Calculated properties

| Crystal | Symmetry | lab value | Theory | Remark | Result |
|---|---|---|---|---|---|
| K2Si2O5 | P63 | K2Si2O5 (Cc): volume 15.15 Å³/atom (150 K, diffraction) | r2SCAN+rVV10 | - | volume 16.6 Å³/atom |
| Ta2RuCu | I4/mmm, No. 139 | - | r2SCAN | without LO-TO splitting | highest zone-center phonon frequency 223 cm-1 |